Calculated properties

Mn1 O4 Rh1 [I4<sub>1</sub>md, #109]
functional: r2SCAN+U
calculated band gap: 0.0 eV

As3 Ga5 Te3 [Cm, #8]
functional: r2SCAN+rVV10
calculated band gap: 0.0 eV

Li1 O2 Tb1 [Pnma, #62]
functional: HSE06
remark: 4f levels left out
calculated band gap: 6.2 eV

La1 P1 S1 Y1 [R3m, #160]
functional: r²SCAN
calculated band gap: 0.0 eV

Cr1 V5 [P4/mmm, #123]
functional: PBEsol+SOC
calculated band gap: 0.0 eV

Bi3 Ca2 In2 [C2/m, #12], (110) surface plane, 8.7 Å thick
functional: HSE03
calculated band gap: 0.0 eV

Ag1 Ge1 Si1 Sn1 Te4 [P2/m, #10]
functional: BEEF-vdW
calculated band gap: 0.0 eV

Ge1 O4 V1 [I4<sub>1</sub>/amd, #141]
functional: r²SCAN
calculated band gap: 0.1 eV

Br6 Rb1 Sm1 Tl2 [R3, #146]
functional: HSE06
remark: 4f levels left out
calculated band gap: 4.7 eV

Co4Sb4SeS3 [R3]
functional: rMGGAC
calculated band gap: 1.0 eV

PbTiO<sub>3</sub> (lead titanium oxide) [R3m, #160]
functional: DD-r2SCANH with spin-orbit coupling
calculated band gap: 3.7 eV

Ag2 Cu1 F5 [Pbam, #55]
functional: HSE06
calculated band gap: 0.0 eV

Al1 Ni1 Rh1 [Fmmm, #69]
functional: r²SCAN
calculated band gap: 0.0 eV

C3 N1 V6 [R3, #146]
functional: r2SCAN-L
calculated band gap: 0.0 eV

Cd1 Se2 Zn1 [P-4m2, #115]
functional: GW (G0W0 from r2SCAN)
calculated band gap: 2.1 eV
experimental value: Cd1 Se2 Zn1 (alloy, F-43m): band gap = 2.1 eV (experimental value quoted from Adachi's 2009 compilation)

Fe3 Sb2 [P-6m2, #187]
functional: r2SCAN+rVV10
calculated band gap: 0.0 eV